Calculated properties

At the r2SCAN level, Sc3Cu2Ag in P4/mmm shows a small-sphere absorption in water over the 400–700 nm range of 27 μm²/μm³ and a small-sphere absorption in water over the 700–1350 nm range of 8.9 μm²/μm³.
At the r2SCAN level, FeNi3Al4 in P4/mmm shows a mean combined spin moment of each Fe atom and the polarization it induces of 2.18 μB.
At the r2SCAN level, Sr2Cu2GeSi in P4mm shows an a of 4.333 angstrom, a c-axis length of 7.054 angstrom, a calculated density of 5.053 g/cm3, an average nearest-neighbour interatomic distance of 2.697 angstrom and an average bond length from Cu to its 4 closest atoms of 2.502 angstrom.
According to DD-r2SCANH, InGa2Al3As6 in P3m1 (+0.8% uniaxial strain along [11-20]) has a theoretical direct band gap of 1.354 eV.
At the r2SCAN+U+rVV10 level, tetragonal K₃CuCl₅ in I422, tetragonal shows an energy above the convex hull of 26 meV per atom and a calculated density of 2.46 g/cm3.
According to PBEsol, HgZnTe2 in I-42d (at 4.5 GPa) has a lowest zone-center optical phonon frequency (negative if imaginary) of 15.44 cm^-1.
According to r2SCAN, Y3Pd4Ga4 in Immm has a formation energy per atom of -0.88 eV per atom.
At the r2SCAN level, the C_Ga–Al_Ga pair in wurtzite GaN shows an Eb (positive if bound) for Al_Ga⁰ + C_Ga²⁺ → (Al_Ga–C_Ga)²⁺ of -0.04 eV and an Eb (positive if bound) for Al_Ga⁰ + C_Ga¹⁺ → (Al_Ga–C_Ga)¹⁺ of -0.08 eV.
At the r2SCAN level, hexagonal Ta₂ZnC in P6₃/mmc, hexagonal shows a net magnetization of 0.00 μB per atom.
According to r2SCAN+rVV10, MgAl₂O₄(110) (Fd-3m) with a La₂O₃(110) (Ia-3) overlayer has a work of separation (WoS) of 1.36 J m⁻², a shortest interfacial contact distance of 1.79 angstrom and an interfacial dipole shift of -1.74 eV.
According to PBEsol, hexagonal ZnNb₂B₆ in P6/mmm, hexagonal (remark: without LO-TO splitting) has a highest optical phonon frequency at Γ of 877 cm^-1.
According to GW (G₀W₀@r2SCAN), monoclinic CaLa₂PdO₆ in P2₁/c, monoclinic has a theoretical min. direct gap of 3.81 eV, a spectral weight of the quasiparticle peak at the VBM of 0.75, a QP renormalization factor Z_CBM of 0.76, a theoretical band gap including spin-orbit coupling of 3.77 eV and a theoretical lowest direct bandgap including spin-orbit interaction of 3.77 eV.
According to r2SCAN, LiAg3Ru2O6 in C2/m has a Curie temperature (Tc) of 181 K and a magnon bandwidth W of 184 meV.
According to PBEsol, tetragonal CaRh₂GaSi in I4mm, tetragonal (at a pressure of 5 GPa) (remark: without LO-TO splitting) has a highest optical phonon frequency at Γ of 395 cm^-1.
According to r2SCAN, orthorhombic BaGeO₂ in Pbcm, orthorhombic has a calculated density of 5.35 g/cm3.
According to LDA, h-TiAl₂ has an atomic volume of 15.1 Å3/atom. Measurements on it find a volume of 16.09 Å³/atom (diffraction).
According to HSE06, trigonal Cd₃HgS₄ in P3m1, trigonal has a theoretical direct band gap of 1.537 eV.
According to r2SCAN, tetragonal Ti₈Cu₃Ag in P4/mmm, tetragonal has a width of the energy range where the principal components of Re ε differ in sign of 0.00 eV and a ⟨ε2^inter⟩ (800–2500 nm) of 40.
According to r2SCAN, trigonal MgHgS₂ in P3m1, trigonal has a formation energy per atom of -0.87 eV per atom.
According to r2SCAN, SrCeAg2F8 in Pmmm has a number of 4d electrons per silver atom in filled states of 9.9, a barycentre of the filled part of the Ag 4d band referenced to the valence band edge Ev of -0.70 eV, a number of 5d electrons per cerium atom in filled states of 1.1, a barycentre of the filled part of the Ce 5d band referenced to the valence band edge Ev of -5.19 eV, a number of 4f electrons per cerium atom in filled states of 0.8 and a barycentre of the filled part of the Ce 4f band referenced to the valence band edge Ev of -3.33 eV.
At the HSE06 with spin–orbit coupling level, valence-band holes in monoclinic AuSn₂As₃ in Cc, monoclinic shows a thermopower at 900 K for a doping level of 1e+18 cm⁻³ of -46 μV K⁻¹, a thermopower at 900 K for a doping level of 1e+19 cm⁻³ of -40 μV K⁻¹, a thermopower at 900 K for a doping level of 1e+20 cm⁻³ of 23 μV K⁻¹ and a thermopower at 900 K for a doping level of 1e+21 cm⁻³ of 64 μV K⁻¹.
According to r2SCAN+rVV10, Ta₂O₅-Nb₂O₅-SiO₂ glass (molar ratio 58.7:24.8:16.5) (remark: a learned potential made the glass; this method failed its lab check; its conductivities tend to be low) has a kAF (T = 100 K) of 0.364 W m⁻¹ K⁻¹, a kAF (T = 150 K) of 0.490 W m⁻¹ K⁻¹, a kAF (T = 200 K) of 0.580 W m⁻¹ K⁻¹, a kAF (T = 250 K) of 0.646 W m⁻¹ K⁻¹, a kAF (T = 400 K) of 0.762 W m⁻¹ K⁻¹ and a kAF (T = 500 K) of 0.801 W m⁻¹ K⁻¹.
According to r2SCAN, cubic HfFe₄P₁₂ in Im-3, cubic has a small-sphere absorption in water over the 400–700 nm range of 6.3 μm²/μm³ and a small-sphere absorption in water over the 700–1350 nm range of 2.7 μm²/μm³.
According to r2SCAN, α-Ta2C in P-3m1 (at 300 K) (remark: metallic, and in good metals electrons carry most of the heat; the lattice part leaves out scattering by electrons, so may be too high) has an electronic thermal conductivity κe at room temperature estimated using the Wiedemann-Franz law of 52 W m⁻¹ K⁻¹, a κL along a of 300 W m⁻¹ K⁻¹, a LTC along the b-axis of 300 W m⁻¹ K⁻¹ and a c-axis lattice thermal conductivity of 92 W m⁻¹ K⁻¹. When it is measured, the thermal conductivity is 36 W/(m K) (ceramic, 293 K, pressed and sintered).